We ran r²SCAN+U on cebaite-(Ce) (Ba<sub>3</sub>Ce<sub>2</sub>C<sub>5</sub>O<sub>15</sub>F<sub>2</sub>) and found that its conduction-band effective mass along b is 44 m_0. We ran r²SCAN on VScAs [Pnma, No. 62] (remark: metallic, and in good metals electrons carry most of the heat) and found that its Pugh ratio (K/G) is 1.44, its longitudinal speed of sound is 6.28 km s⁻¹, its speed of sound (transverse waves) is 3.77 km s⁻¹, its average speed of sound is 4.17 km s⁻¹, its Debye characteristic temperature is 487 K and its amorphous limit of the lattice thermal conductivity is 1.2 W m⁻¹ K⁻¹. We ran HSE on ferroelectric LiNbO3 [R3c] and found that its enthalpy of formation is -2.7 eV/atom. Experimentally, it has a formation enthalpy of -1365.2 kJ/mol (hexagonal, 298 K). When Pd<sub>3</sub>MnSr<sub>2</sub>As<sub>4</sub> [P-4m2, No. 115] is calculated with HSE, the computed band gap is 0.0 eV. We ran r²SCAN on Ce2N2Se [P-3m1] (at 600 K) and found that its a-axis lattice thermal conductivity is 6.8 W m⁻¹ K⁻¹, its LTC along the b-axis is 6.8 W m⁻¹ K⁻¹ and its lattice thermal conductivity along the c axis is 4.4 W m⁻¹ K⁻¹. When AuPtLa [C2/m, No. 12] is calculated with r²SCAN (remark: metallic, and in good metals electrons carry most of the heat), the Pugh ratio (K/G) is 4.82, the longitudinal speed of sound is 3.18 km s⁻¹, the speed of sound (transverse waves) is 1.28 km s⁻¹, the average speed of sound is 1.45 km s⁻¹, the Debye characteristic temperature is 152 K and the amorphous limit of the lattice thermal conductivity is 0.40 W m⁻¹ K⁻¹. When calcite-type nickelous carbonate (-1% uniaxial strain along [1-100]) is calculated with MACE-MPA-0 (machine-learned potential) (remark: not the ground state), the average volume per atom is 9 Å³/atom. In the lab, unstrained NiCO3 (R-3c) shows a volume of 9.05 Å³/atom (diffraction). We ran r²SCAN on Ge<sub>4</sub>Se<sub>3</sub>S [Pmn2<sub>1</sub>, No. 31] and found that its maximum clamped-ion Pockels coefficient is 8.50 pm/V. We ran r²SCAN on βII-lithium zinc orthosilicate (remark: signs depend on the cell's orientation) and found that its ionic Pockels tensor component r<sub>33</sub>^ion is -0.96 pm/V, its ionic Pockels tensor component r<sub>23</sub>^ion is 0.67 pm/V, its ionic Pockels tensor component r<sub>13</sub>^ion is 0.67 pm/V, its ionic Pockels tensor component r<sub>42</sub>^ion is 0.37 pm/V and its ionic Pockels tensor component r<sub>51</sub>^ion is 0.29 pm/V. When the (-111) face of Sn<sub>2</sub>Se<sub>3</sub>S [P-1, No. 2] (terminated by 2 Se over 2 Sn, from the bulk band edges) is calculated with r²SCAN+rVV10, the E<sub>vac</sub> − E<sub>VBM</sub> is 6.3 eV. When Au<sub>3</sub>CsS<sub>2</sub> [P-3m1, No. 164] is calculated with r²SCAN+rVV10, the cesium 5p occupation number per atom is 6.0, the DOS-weighted average of E − E<sub>VBM</sub> over occupied Cs 5p states is -8.45 eV, the gold 5d occupation number per atom is 9.6, the DOS-weighted average of E − E<sub>VBM</sub> over occupied Au 5d states is -3.36 eV, the sulfur 3p occupation number per atom is 4.7 and the DOS-weighted average of E − E<sub>VBM</sub> over occupied S 3p states is -3.47 eV. We ran r²SCAN+U on Mo<sub>2</sub>NpNaO<sub>8</sub> [I-4, No. 82] and found that its distance to the convex hull is 3 meV per atom and its ρ is 5.98 g/cc. We ran HSE on AgNiTi<sub>2</sub> [P4mm, No. 99] and found that its computed band gap is 0.0 eV. We ran r²SCAN on ZnMgO<sub>2</sub> [P3m1, No. 156] (temperature: 300, grain: 20) and found that its lattice thermal conductivity along the c axis at 300 K (BTE, r2SCAN) is 35.41 W m⁻¹ K⁻¹. We ran r²SCAN+rVV10 on Cu(110) with a MgF<sub>2</sub>(100) overlayer (remark: an idealized interface; this method failed its lab check) and found that its inverse interfacial capacitance density in the static limit is -2.6 m²/F and its ΔEOT (relaxed ions) is -0.9 Å. When Rb4PdPtH4 [Cmmm] is calculated with r²SCAN+SOC, the average volume per atom is 23 Å³/atom. When AuCsSe<sub>3</sub> [C2/c, No. 15] is calculated with r²SCAN+rVV10, the average phonon frequency of the Cs atoms is 52 cm⁻¹, the average phonon frequency of the Au atoms is 78 cm⁻¹ and the average phonon frequency of the Se atoms is 134 cm⁻¹. We ran GGA-PBEsol on W<sub>2</sub>V [C2/m, No. 12] and found that its enthalpy of formation is -0.1 eV/atom. We ran r²SCAN on the (10-11) face of AlB2-type niobium diboride [P6/mmm, No. 191] and found that its vacuum work function is 4.4 eV. Experimentally, NbB2 (P6/mmm) has a work function of 4.03 eV (extrapolated to 0 K from linear high-temperature dependence). We ran LDA on Ba<sub>5</sub>Se<sub>2</sub>S<sub>2</sub>Te [Cm, No. 8] and found that its computed band gap is 2.1 eV. When Al<sub>2</sub>Au<sub>2</sub>Ag<sub>7</sub> [C2/m, No. 12] is calculated with r²SCAN, the interband ε<sub>2</sub> at 0.5 eV is 101, the interband ε<sub>2</sub> at 0.75 eV is 52, the interband ε<sub>2</sub> at 1 eV is 33, the interband ε<sub>2</sub> at 1.25 eV is 27, the interband ε<sub>2</sub> at 1.5 eV is 18 and the interband ε<sub>2</sub> at 2 eV is 13. We ran r²SCAN with HSE06 band edges on substitutional silicon on the gallium site (Si<sub>Ga</sub>) in GaInN<sub>2</sub> [Pmc2<sub>1</sub>, No. 26] (remark: further charges may be stable) and found that its charge-state transition level (+/0) referenced to the VBM is 1.57 eV and its charge-state transition level (+/0) under the CBM is 0.01 eV. When EuF3 [Pnma] is calculated with r²SCAN, the distance to the convex hull is 0.0 meV per atom, the cohesive energy is 5.20 eV/atom and the ρ is 6.82 g/cc. Experimentally, it has a density of 6.78 g/cm³ (293 K). When PdBa<sub>4</sub>O<sub>6</sub> [R-3c, No. 167] (at 300 K) is calculated with r²SCAN, the a-axis lattice thermal conductivity is 2.7 W m⁻¹ K⁻¹, the LTC along the b-axis is 2.7 W m⁻¹ K⁻¹ and the lattice thermal conductivity along the c axis is 3.3 W m⁻¹ K⁻¹.